At the revPBE level, eulytine (Bi4Si3O12) shows an elastic tensor component C33 of 102 GPa, an elastic tensor component C44 of 44.1 GPa and an elastic tensor component C66 of 44.1 GPa. At the r2SCAN with HSE06 band edges level, V on Ge's site in Ag2GeS3 in Cmc21 (in the growth that favours it most) shows an E_form at the VBM (q = +1) of -0.16 eV, an E_form at the VBM (q = 0) of 0.34 eV and an E_form at the VBM (q = -1) of 1.71 eV. According to SevenNet-l3i5 (machine-learned potential), Ca3PdIn3Sn2 in P-62m has an elastic tensor component C44 of 17.89 GPa, a Voigt-Reuss-Hill Poisson ratio ν_VRH of 0.344, a longitudinal sound speed in the polycrystalline material of 3.306 km s⁻¹, a transverse sound velocity vt of the polycrystalline aggregate of 1.612 km s⁻¹ and a Debye temperature (elastic) of 182.0 K. At the HSE06 + SOC level, conduction-band electrons in low-cristobalite GaPO4 shows a max. power factor/τ (T = 300 K) of 3.0 ×10¹⁰ W/(m K² s), a max. power factor/τ (T = 600 K) of 8.3 ×10¹⁰ W/(m K² s) and a max. power factor/τ (T = 900 K) of 15 ×10¹⁰ W/(m K² s). At the r2SCAN+U level, the (10-1) surface of brannerite-type MnV2O6 in C2/m (ending in O over O and VO) shows a surface formation energy of 0.56 J/m2. At the r2SCAN+rVV10 level, Ba6Pd2Ge in Fmmm shows a dNN(Ba–Pd) of 3.31 angstrom and a dNN(Ba–Ge) of 3.35 angstrom. According to rMS-RPBEl, YSc3Al4O12 in Pm (remark: doubtful: it includes the strain energy of another functional's geometry) has an enthalpy of formation of -3.14 eV atom⁻¹. At the DFT (PBEsol) level, Bi substituting for Ca in orthorhombic CaCl2 in Pnnm (1 in 8) (remark: doubtful) shows a cell parameter a of 6.309 angstrom, a b of 6.333 angstrom and a relative change in mean atomic volume of 2.447 %. At the DFT (r2SCAN) level, Y3Mg2Zn in P4/mmm shows a plasma frequency of 3.00 eV, a √⟨v_F²⟩ of 3.38 ×10⁵ m/s, an electrical resistivity times electron MFP of 21.0 ×10⁻¹⁶ Ω m², a smallest intraband plasma frequency of 2.88 eV, a maximum plasma energy ħω_p of 3.24 eV and a ρ0λ along the best axis of 18.8 ×10⁻¹⁶ Ω m². According to HSE06 + SOC, conduction-band electrons in Cu2HgSiTeS3 in Cm has an absolute Seebeck coefficient S(T = 600 K) at doping level N = 1e+18 cm⁻³ of -433 uV/K, an absolute Seebeck coefficient S(T = 600 K) at doping level N = 1e+19 cm⁻³ of -249 uV/K and an absolute Seebeck coefficient S(T = 600 K) at doping level N = 1e+20 cm⁻³ of -107 uV/K. At the DFT (r2SCAN) level, Pt6Zn5Al in Immm (remark: metallic, and in good metals electrons carry most of the heat) shows a Pugh ratio (K/G) of 2.55, a longitudinal sound velocity vL of 4.52 km s⁻¹, a speed of sound (transverse waves) of 2.29 km s⁻¹, an average elastic wave velocity vm of 2.57 km s⁻¹, a θD of 316 K and an amorphous limit of the lattice thermal conductivity of 0.86 W m-1 K-1. At the DFT (r2SCAN) level, MgHf2ZrIr4 in R-3m shows a color coordinate L* of 69, a color coordinate a* of 7, a color parameter b* of 2 and a CIE 1976 a,b chroma of 7. According to DFT (r2SCAN), TiVMoCo in P4mm has a color coordinate L* of 82, a color coordinate a* of 1, a color parameter b* of 3 and a CIE 1976 a,b chroma of 3. According to DFT (r2SCAN), RbIrSbO6 in P312 has a mean atomic volume of 16.9 Å³ per atom. At the r2SCAN+rVV10 level, BaTh2ZnP4 in Cmcm shows an enthalpy of formation of -1.38 eV atom⁻¹. At the r2SCAN+rVV10 level, P4/mmm TiAlN2(110) [rock salt (100)] on a Pm-3m NiAl(110) substrate shows an ideal work of separation of 1.70 J/m2, a closest atomic contact across the interface of 2.01 angstrom and a ΔΦ (TiAlN2 relative to NiAl) of -2.41 eV. At the r2SCAN+rVV10 with HSE06 band edges level, v_P in orthorhombic SiP2 in Pbam (site 4g at 0.17 0.3 0) (remark: further charges may be stable) shows an emission linewidth at 300 K for hole capture by the -1 charge state of 0.27 eV. According to EAM (force field), Fe4PtPd3 in C2/m (remark: without LO-TO splitting) has a maximum zone-center phonon frequency (no LO-TO splitting) of 246 cm-1. At the RPBE level, SmCo2P2 (100) in P4/nmm shows a hydrogen adsorption energy calculated with the RPBE functional of -0.67 eV, a nitrogen adsorption energy calculated with the RPBE functional of 0.06 eV and a RPBE adsorption energy difference E_ads(H) − E_ads(N) of -0.73 eV. At the HSE06 + SOC level, conduction-band electrons in MgZnS2 in Pmn2_1 shows a max. power factor/τ (T = 300 K) of 2.0 ×10¹⁰ W/(m K² s), a max. power factor/τ (T = 600 K) of 5.5 ×10¹⁰ W/(m K² s) and a max. power factor/τ (T = 900 K) of 9.8 ×10¹⁰ W/(m K² s). According to r2SCAN+rVV10, CaOsBr6 in C2/m has a me* (3° from [001]) of 6.2 m_e and an effective mass of conduction electrons along a direction inclined 3° to the reciprocal lattice vector a* of 11 m_e. According to r2SCAN+U, Li2CuO2 in Immm has an enthalpy of formation of -1.61 eV atom⁻¹. As measured, it has a formation enthalpy of -1.613 eV/atom (powder, 298 K, oxide melt drop solution calorimetry). At the DFT (r2SCAN) level, Ni3IrGe4 in Pm shows a bare conduction-electron plasma energy Ep of 3.67 eV, a smallest eigenvalue of the unscreened plasma frequency tensor of 2.77 eV, a lowest bulk plasmon energy of 19.40 eV, a solar absorptance of an opaque sample of 46 %, a light transmittance τv of a 10 nm layer of 23 % and an energy width ΔE of the hyperbolic window of 0.00 eV. According to r2SCAN+rVV10, Y4SnSb2 in I-42d has an yttrium 4d occupation number per atom of 2.1, a barycentre of the filled part of the Y 4d band referenced to the Fermi energy of -2.32 eV, a tin 5s occupation number per atom of 1.3, a barycentre of the filled part of the Sn 5s band referenced to the Fermi energy of -7.65 eV, a tin 5p occupation number per atom of 3.2 and a barycentre of the filled part of the Sn 5p band referenced to the Fermi energy of -2.10 eV. At the RPA+ on r2SCAN's orbitals level, interstitial Co diffusion in In2O3 (bixbyite, doubly positive, unpaired electrons: 3) (remark: this method missed its lab check) shows an E_mig for diffusion in three dimensions of 0.88 eV. According to DFT (r2SCAN), LaAl(PO4)2 in P-3 has an enthalpy of formation of -3.06 eV atom⁻¹. At the r2SCAN + SOC level, hole transport in Ge2TeSe in R-3m (remark: The undoped crystal's own electrons and holes change the coefficient by 10 μV/K or more up to 10¹⁸ per cm³ at 600 K and up to 10¹⁹ at 900 K, and the second set's often at heavier doping and lower temperature too. Those values hang on the gap, and on giving electrons and holes the same relaxation time. r2SCAN usually makes a gap too narrow. HSE06 gives these bands a gap of 0.44 eV) shows an absolute Seebeck coefficient S(T = 600 K) at doping level N = 1e+18 cm⁻³ of 142 uV/K, an absolute Seebeck coefficient S(T = 600 K) at doping level N = 1e+19 cm⁻³ of 173 uV/K and an absolute Seebeck coefficient S(T = 600 K) at doping level N = 1e+20 cm⁻³ of 141 uV/K. According to DFT (PBEsol), Sr2MnZnO2S2 in Cm has a transverse sound velocity vt of the polycrystalline aggregate of 2.658 km s⁻¹ and a Debye temperature (elastic) of 333.0 K. According to DFT (r2SCAN), Zr8Bi2S in C2/m has a dNN(Zr–S) of 2.59 angstrom, a Zr–Zr nearest-neighbor distance of 2.85 angstrom and a dNN(Zr–Bi) of 3.00 angstrom. According to DFT (r2SCAN), Cr3NiB2 in Fmm2 has a calculated energy band gap of 0.00 eV. According to DFT (r2SCAN), Pt2In3 in P3m1 has an enthalpy of formation of -0.57 eV atom⁻¹. According to DD-RSH-CAM, Sb_Te in wurtzite MgTe (remark: further charges may be stable) has a (3+/1+) level relative to the valence band maximum of 0.51 eV, a (3+/1+) level's depth below the conduction band minimum of 3.57 eV, a (1+/0) level relative to the valence band maximum of 1.03 eV, a donor ionization energy (1+/0) of 3.05 eV, an acceptor ionization energy (0/1-) of 1.28 eV and a (0/1-) level's depth below the conduction band minimum of 2.80 eV.